Simulation summary

HSE06 hybrid DFT gives BeCdGeS3O [P1] (+1% biaxial strain in the (010) plane) a calculated smallest valence-to-conduction band gap at the same k-point of 3.094 eV.
PBE0 gives InGa2BP4 [P-42m] a calculated smallest valence-to-conduction band gap at the same k-point of 2.181 eV.
DFT-LDA gives CaMg5As4 [P-3m1] (-4.5% biaxial strain in the (10-10) plane) a calculated smallest valence-to-conduction band gap at the same k-point of 1.213 eV.
TPSS gives GaBr2I [P63/mmc] (-1.5% biaxial strain in the (11-20) plane, other dimensions held) a calculated smallest valence-to-conduction band gap at the same k-point of 1.305 eV.
ωB97X predicts that TlSnGaF6 [P3] has a calculated smallest valence-to-conduction band gap at the same k-point of 10.02 eV.
HISS gives Tl3VSe4 [I-43m] (+4.5% biaxial strain in the (111) plane) a calculated smallest valence-to-conduction band gap at the same k-point of 2.491 eV.
B3PW91 predicts that AgVO3 [Cm] has a calculated smallest valence-to-conduction band gap at the same k-point of 3.841 eV.
r2SCANh predicts that Ga5In3P8 [P3m1] has a calculated smallest valence-to-conduction band gap at the same k-point of 1.581 eV.
HSE06 hybrid DFT gives Fr5HF4(100) surface [I4/m] (9.7 Å film) a calculated smallest valence-to-conduction band gap at the same k-point of 3.486 eV.
r2SCAN meta-GGA gives YAuTe2 [P-3m1] a calculated smallest valence-to-conduction band gap at the same k-point of 0.905 eV.
HLE17 gives Mg2SeTe [I-42d] (-1.5% biaxial strain in the (100) plane) a calculated smallest valence-to-conduction band gap at the same k-point of 3.267 eV.
mBEEF predicts that Ba4SrAu2S7O [Cm] (+3% biaxial strain in the (100) plane) has a calculated smallest valence-to-conduction band gap at the same k-point of 0.727 eV.
HISS+SOC gives Pb3TeO4I2(010) surface [Amm2] (11.4 Å film) a calculated smallest valence-to-conduction band gap at the same k-point of 3.021 eV.
PBE0 predicts that CH2ClI [Pna21] (+1% biaxial strain in the (001) plane) has a calculated smallest valence-to-conduction band gap at the same k-point of 5.421 eV.
HSE06 hybrid DFT gives GaBNAs [Pmc21] a calculated smallest valence-to-conduction band gap at the same k-point of 0.592 eV.
HSEsol gives the (100) surface of In4AlP5 [I-4m2] (4.1 Å film) a calculated smallest valence-to-conduction band gap at the same k-point of 2.557 eV. Experimentally, Al0.2In0.8P (P63mc) has a band gap of 1.8 eV (nanostructure, 300 K, broad cathodoluminescence peak assigned to the shell).
HSE12s predicts that AgCdInSe3(010) surface [Cm] (6.4 Å film) has a calculated smallest valence-to-conduction band gap at the same k-point of 2.037 eV.
HSE06 hybrid DFT gives GaNbO4 (gallium niobate) [I-4m2] (on the lattice of AlNbO4) a calculated smallest valence-to-conduction band gap at the same k-point of 3.607 eV.
SCAN predicts that cubic K2SnBr6 [Fm-3m] has a calculated smallest valence-to-conduction band gap at the same k-point of 1.535 eV.
r2SCAN meta-GGA predicts that YNiSb [F-43m] (+0.8% biaxial strain in the (001) plane) has a calculated smallest valence-to-conduction band gap at the same k-point of 1.255 eV.
DFT (PBEsol) gives GaAlN2 [R-3m] (+0.75% uniaxial strain along [0001]) a calculated smallest valence-to-conduction band gap at the same k-point of 2.387 eV.
HSE06 hybrid DFT predicts that Cu2ZnIn2Se3S2 [Cm] has a calculated smallest valence-to-conduction band gap at the same k-point of 1.095 eV and a hole effective mass mh* harmonically averaged over directions of 0.377 m0.
HSE06 hybrid DFT gives La2HfN2S2 [I4/mmm] a calculated smallest valence-to-conduction band gap at the same k-point of 1.811 eV.
HSE06 hybrid DFT predicts that AuGaSe2 [C2] has a calculated smallest valence-to-conduction band gap at the same k-point of 2.602 eV.
rev-vdW-DF2 predicts that C5P4 [R3c] has a calculated smallest valence-to-conduction band gap at the same k-point of 2.427 eV.
HSE06+D3(BJ) predicts that C28H16S2 [P21/c] has a calculated smallest valence-to-conduction band gap at the same k-point of 2.871 eV.
HSEsol gives CuAu-type copper indium sulfide a calculated smallest valence-to-conduction band gap at the same k-point of 1.181 eV and a hole effective mass mh* harmonically averaged over directions of 0.351 m0. Experiment gives CuInS2 (chalcopyrite, I-42d) a band gap of 1.55 eV. Experiment gives CuInS2 (roquesite, I-42d) a hole mass of 1.3 m_e (Hall effect).
SCAN+rVV10 gives SnBiTe3 [R-3] a calculated smallest valence-to-conduction band gap at the same k-point of 0.146 eV.
HSE06 hybrid DFT predicts that In6GaAs7 [R3] (on the lattice of In6GaP7) has a calculated smallest valence-to-conduction band gap at the same k-point of 1.166 eV.
HSE06 hybrid DFT gives MgZnSc4Se8 [F-43m] a calculated smallest valence-to-conduction band gap at the same k-point of 1.471 eV.
HSE06 hybrid DFT gives AgTlS [Pnma] a calculated smallest valence-to-conduction band gap at the same k-point of 1.088 eV.
rev-vdW-DF2 predicts that Ba5Se4Te [Immm] (on the lattice of Pb5Se4Te) has a calculated smallest valence-to-conduction band gap at the same k-point of 1.339 eV.